The (001) surface of Hf26N35 [C2/m] was studied in r²SCAN, where its work function equals 5.52 eV.
KYS2 [R-3m] was studied in r2SCAN+rVV10, where its mean Bader basin volume (K) equals 20.6 Å³, its mean Bader basin volume (Y) equals 14.5 Å³ and its mean Bader basin volume (S) equals 33.4 Å³.
InSbSe3 [Cmc21] was studied in G0W0@r2SCAN, where its computed band gap by G0W0 equals 0.59 eV. Experimentally, InSbSe3 (α, orthorhombic) has a band gap of 1.1 eV.
Within r²SCAN, O8 Ra2 Si2 Ti1 [P4bm, no. 100] (temperature: 300) is found to have a lattice thermal conductivity in its best direction at 300 K by the Boltzmann equation in r2SCAN of 1.85 W/(m K), a mean lattice thermal conductivity with one isotope of each element at 300 K by the Boltzmann equation in r2SCAN of 1.58 W/(m K), a share of the heat-carrying phonons' scattering that is by four-phonon collisions at 300 K by the Boltzmann equation in r2SCAN of 14.8 %, a free path beyond which half of the heat is carried at 300 K by the Boltzmann equation in r2SCAN of 2.5 nm, a lattice thermal conductivity along a at 300 K by the Boltzmann equation in r2SCAN of 1.85 W/(m K) and a lattice thermal conductivity along b at 300 K by the Boltzmann equation in r2SCAN of 1.85 W/(m K).
Ag1 As1 Ca1 [Pnma, no. 62] was studied in r²SCAN, where its distance to the next valence band equals 0.39 eV.
Within r²SCAN, a (1 0 1)-oriented Ge1 O2 surface [P2/m, no. 10] is found to have a surface energy of 1.05 J/m².
Within HSE06, B1 Cl2 O3 Rb1 Zn2 [R32, no. 155] is found to have an electronic permittivity of 2.33, a refractive index of 1.53, a birefringence of 0.002, a reflectance below the gap of 0.043 and an electronic polarisability of 14.3 Å³ per formula unit.
zinc-blende InSb was studied in LDA, where its bulk modulus equals 48 GPa. Measurements on it find a bulk modulus of 46.6 GPa (300 K, from measured elastic constants).
Within r2SCAN+rVV10, In5 S4 Sc1 [C2/m, no. 12] is found to have a formation energy of -0.88 eV per atom.
Within r²SCAN, Mg2STe [P3m1] (+2.25% biaxial strain in the (0001) plane) is found to have a lowest optical phonon at the zone centre (negative if imaginary) of 70.18 cm⁻¹.
Within r²SCAN, amorphous Al₀.₈Hf₀.₂OxNy (N/(N+O) = 0.08) (remark: a learned potential made the glass) is found to have a static dielectric constant of 10.827.
Ag1 Se6 Tl3 U2 [C2/m, no. 12] was studied in r2SCAN+rVV10, where its states at Fermi level with spin-orbit coupling equals 0.32 per eV per atom.